Simulation summary

Within r²SCAN+D3(BJ), Cs2N3I in No. 127 is found to have a volume of 30 Å³/atom.
Ba3Er2P4S16 in No. 60 was studied in rVV10, where its volume equals 25 Å³/atom. Experimentally, it has a volume of 24.56 Å³/atom (293 K, diffraction).
LaPt3Ge in No. 99 was studied in PBEsol+U, where its volume equals 19 Å³/atom.
ZrSeTe in No. 164 was studied in BEEF-vdW, where its volume equals 30 Å³/atom.
Ca3Cd2P4 in C2/m was studied in GGA-PBEsol, where its volume equals 21 Å³/atom.
Within r²SCAN, Mg2HgTe3 in No. 43 is found to have a volume of 34 Å³/atom.
Within MACE-MPA-0 (machine-learned potential), GeSn4S5 in No. 166 is found to have a volume of 24 Å³/atom.
CsV(C2O4)2·6H2O in C2/m was studied in r²SCAN+U+rVV10, where its volume equals 10 Å³/atom.
Sc4Se3S in No. 65 was studied in r²SCAN+rVV10, where its volume equals 20 Å³/atom.
Zr4O5N in No. 111 was studied in r²SCAN, where its volume equals 11 Å³/atom.
Within r²SCAN, Cs2SnSb2 in No. 72 is found to have a volume of 48 Å³/atom.
Ca3LuTi4O12 in No. 6 was studied in r²SCAN+U, where its volume equals 11 Å³/atom.
Within r²SCAN, La2Sc2Sn2O in No. 139 is found to have a volume of 24 Å³/atom.
Y4N2S2Se in C2/m was studied in PET-MAD-S 1.6+D3(BJ) (machine-learned potential), where its volume equals 22 Å³/atom.
MgNi2O5 in No. 63 (non-spin-polarized) was studied in GGA-PBEsol, where its volume equals 13 Å³/atom.
tetragonal zircon BiVO4 in I41/amd (+0.75% biaxial strain in the (001) plane) was studied in vdW-DF-cx, where its volume equals 15 Å³/atom. Measurements on unstrained BiVO4 (I41/amd) find a volume of 14.63 Å³/atom (diffraction).
Within PET-MAD-S 1.6 (machine-learned potential), Nb7Mo in P4/mmm (-1.5% biaxial strain in the (110) plane) is found to have a volume of 18 Å³/atom.
Mg2HgCd2S5 in No. 119 (external pressure of 1.5 GPa) was studied in LDA, where its volume equals 23 Å³/atom.
Within r²SCAN, MgRh7 in No. 225 is found to have a volume of 14 Å³/atom.
Ba2Zn3Ga5 in No. 115 was studied in r²SCAN, where its volume equals 22 Å³/atom.
Within r²SCAN+rVV10, C14H11LiO4 in No. 2 is found to have a volume of 10 Å³/atom.
Within r²SCAN, Rb2KInBr4 in No. 10 is found to have a volume of 39 Å³/atom.
LaNiSnGe in No. 63 was studied in PET-OMat-S (machine-learned potential), where its volume equals 22 Å³/atom.
Cm(SO4)Cl in No. 14 was studied in r²SCAN, where its volume equals 15 Å³/atom.
Within r²SCAN+U, Ca3Mn2V3O12 in No. 230 is found to have a volume of 12 Å³/atom.
Within r²SCAN, Y4ScZn5 in P4/mmm is found to have a volume of 22 Å³/atom.
Ga2AlVO6 in No. 15 was studied in r²SCAN+U, where its volume equals 10 Å³/atom.
Hf4C3O in Cmmm was studied in r²SCAN, where its volume equals 12 Å³/atom.
Within r²SCAN, Y2Rh4ZnGe3 in No. 115 is found to have a volume of 17 Å³/atom.
Within HSEsol, In3AsTe3 in No. 8 is found to have a volume of 33 Å³/atom.
NaLiCoO3 in No. 15 was studied in r²SCAN+U, where its volume equals 10 Å³/atom.
Within r²SCAN, Y4AgIn in No. 123 is found to have a volume of 28 Å³/atom.